Calculated properties

Calculations on PuOs<sub>3</sub>B<sub>2</sub> in P6/mmm, #191 with r²SCAN yield a sizes of spin moments (with spin-orbit coupling, Pu) of 4.23 μB.

Calculations on Hf<sub>3</sub>GeC in Cmcm, #63 with r²SCAN yield a mean Bader basin volume (Hf) of 15.0 Å³, a mean Bader basin volume (Ge) of 24.1 Å³ and a mean Bader basin volume (C) of 14.2 Å³.

With HSE, we obtain for Sr2PtAuN in P4/mmm a calculated band gap with spin-orbit coupling of 0.00 eV.

With GGA-PBEsol, we obtain for MgBi2O6 in P-31m an elastic constant C33 of 110.8 GPa, an elastic constant C44 of 46.92 GPa, a Poisson's ratio (Hill average) of 0.303, a longitudinal speed of sound in a polycrystal of 4.656 km/s, a transverse speed of sound in a polycrystal of 2.475 km/s and an elastic Debye temperature of 351.0 K.

Calculations on Ca3Ti2O7 in Cmc21 with r²SCAN yield an electron Frohlich coupling of 2.77, an electron polaron binding of 237 meV and a mean longitudinal polar phonon of 82 meV.

With r2SCAN+rVV10, we obtain for Na<sub>4</sub>CaSi<sub>2</sub>Te<sub>6</sub> in C2, #5 an energy above hull of 0.0 meV/atom, a cohesive energy of 3.35 eV/atom, a density of 4.05 g/cm³ and a formation energy with spin-orbit coupling of -0.923 eV/atom.

With r²SCAN, we obtain for CuSi<sub>64</sub> in R-3m, #166 a states at the Fermi level per eV per atom of its element (Cu 3d) of 0.011 and a states at the Fermi level per eV per atom of its element (Si 3p) of 0.054.

Calculations on the (130) BiCuSF<sub>2</sub> surface in Cmcm, #63 (S termination above Bi, from the bulk band edges) with r²SCAN yield a surface ionization energy of 5.52 eV.

With r²SCAN, we obtain for the (001) Eu<sub>3</sub>Pd<sub>4</sub>As<sub>4</sub> surface in Pmmm, #47 (half a plane of Eu termination above As) a surface energy of 1.03 J/m².

With r²SCAN, we obtain for Mg<sub>2</sub>ZrAu<sub>3</sub> in P4/mmm, #123 a resistivity times mean free path along worst axis of 27.6 ×10⁻¹⁶ Ω m².

With DFT-LDA, we obtain for CuAu-ordered InGaP<sub>2</sub> in P-4m2, #115 ((001) in-plane biaxial strain of +2.4%, no out-of-plane cell relaxation) a mean electron effective mass of 0.05 electron masses. Experimentally, InGaP2 (alloy, F-43m) has an electron mass of 0.092 m_e (film, optically detected cyclotron resonance).

Calculations on Ti<sub>8</sub>PdAu<sub>3</sub> in P4/mmm, #123 with r²SCAN yield a mean Bader basin volume (Ti) of 13.0 Å³, a mean Bader basin volume (Pd) of 21.4 Å³ and a mean Bader basin volume (Au) of 23.4 Å³.